Within r2SCAN meta-GGA, barium germanate (BaGeO<sub>3</sub>) (P6<sub>3</sub>/mmc, hexagonal) (remark: doubtful: it includes the strain energy of another functional's geometry) is found to have a formation energy of -2.40 eV per atom.
ScAuGe (P6<sub>3</sub>mc, hexagonal) was studied in DFT (PBE) (remark: doubtful: it includes the strain energy of another functional's geometry), where its formation energy equals -0.75 eV per atom.
VMnRu<sub>2</sub> (Fm-3m, cubic) was studied in r2SCAN meta-GGA, where its formation energy equals -0.29 eV per atom.
TiNb<sub>2</sub>Al (P4/mmm, tetragonal) was studied in PET-OMAD-S (machine-learned potential), where its formation energy equals -0.08 eV per atom.
Within r2SCAN meta-GGA, Co<sub>2</sub>RhSn<sub>3</sub> (Cmmm, orthorhombic) is found to have a formation energy of -0.10 eV per atom.
Hf<sub>2</sub>CdN (P6<sub>3</sub>/mmc, hexagonal) was studied in r2SCAN meta-GGA, where its formation energy equals -1.02 eV per atom.
KOs<sub>2</sub>O<sub>6</sub> (P-1, triclinic) was studied in r2SCAN meta-GGA, where its formation energy equals -1.33 eV per atom.
NbS (Pnma) (no spin) was studied in r2SCAN meta-GGA, where its formation energy equals -1.11 eV per atom.
Within r²SCAN+U, Na<sub>2</sub>Co(CO<sub>3</sub>)<sub>2</sub> (R-3, rhombohedral) is found to have a formation energy of -1.75 eV per atom.
KYO<sub>2</sub> (R-3m, rhombohedral) was studied in WC, where its formation energy equals -2.98 eV per atom.
Within r²SCAN+D4, CdB26N26 (P321) is found to have a formation energy of -1.33 eV per atom.
Within r2SCAN meta-GGA, RbH2AsO4 (Fdd2) is found to have a formation energy of -1.47 eV per atom.
Within r²SCAN+rVV10, CdGaSbTe (R3m) is found to have a formation energy of -0.32 eV per atom.
Within r²SCAN+U, CaNiO3 (P6322) is found to have a formation energy of -1.84 eV per atom.
Tl<sub>2</sub>BiInO<sub>4</sub> (C2/c, monoclinic) was studied in r2SCAN meta-GGA, where its formation energy equals -1.21 eV per atom.
Ir2ZrGa (Fm-3m) was studied in r2SCAN meta-GGA, where its formation energy equals -0.72 eV per atom.
Within DFT (PBEsol), LiO3Br (R3m) is found to have a formation energy of -0.67 eV per atom. In experiments on LiO3Br (phase not stated), the formation enthalpy is -82.93 kcal/mol (298 K).
La2MgZn2 (Cmmm) was studied in r2SCAN meta-GGA, where its formation energy equals -0.27 eV per atom.
Within LAK, cesium hexachlorogermanate (Cs<sub>2</sub>GeCl<sub>6</sub>) (Fm-3m, cubic) (remark: doubtful: it includes the strain energy of another functional's geometry) is found to have a formation energy of -1.72 eV per atom. Experiment gives it a formation enthalpy of -1451 kJ/mol (single crystal, 298 K).
ordered PtGe<sub>0.5</sub>Si<sub>0.5</sub> (P4/mmm, tetragonal) was studied in PET-OMat-S (machine-learned potential), where its formation energy equals -0.26 eV per atom.
Within rev-vdW-DF2, lithium cyanate (LiOCN) (R3m, rhombohedral) is found to have a formation energy of -1.06 eV per atom.
Within MACE-MPA-0 (machine-learned potential), MgCuO2 (R3m) is found to have a formation energy of -1.63 eV per atom.
half-Heusler ScNiSb (F-43m) was studied in PET-OMat-S (machine-learned potential), where its formation energy equals -0.88 eV per atom.
Within HSE06+D3, zirconium trisulfide (ZrS<sub>3</sub>) (P2<sub>1</sub>/m, monoclinic) is found to have a formation energy of -1.44 eV per atom. Experimentally, it has a formation enthalpy of -619.8 kJ/mol, or -1.606 eV/atom (powder, assessed value from Chemical Thermodynamics of Zirconium).